[r2SCAN+rVV10] Li2BaSnS4 (lithium barium tin sulfide) (No. 121): maximum eigenvalue of the hole effective-mass tensor = 1.74 m_e, energy separation to the next band at the valence band maximum = 0.47 eV, closest approach in energy of the next band to the lowest conduction band in the vicinity of the CBM = 1.56 eV, smallest energy separation to the next band among states near the valence band maximum = 0.34 eV
[r2SCAN meta-GGA] vasilite (Pd16S7): volume per atom = 16 Å³ per atom [expt.: volume 15.48 Å³/atom (diffraction)]
[r2SCAN+rVV10] CsTi2Bi2O (P4/mmm) (remark: the magnetic order is undecided): magnetic moment per atom = 0.0 μB/atom
[PBE+D4] GaB3As4 (No. 215): volume per atom = 16 Å³ per atom
[HSE06 hybrid DFT] LiTiRuO4 (lithium titanium ruthenium oxide) (No. 44): calculated band-gap energy = 1.8 eV
[r2SCAN+rVV10] Ba2YInSe5 (barium yttrium indium selenide) (No. 36): volume per atom = 30 Å³ per atom [expt.: volume 29.37 Å³/atom (153 K, diffraction)]
[r2SCAN+rVV10] La3Th5 intermetallic (No. 229): magnetic moment per atom = 0.0 μB/atom
[r2SCAN meta-GGA] zincblende aluminum phosphide: calculated band-gap energy = 1.9 eV [expt.: band gap 2.45 eV (zincblende, 298 K, indirect)]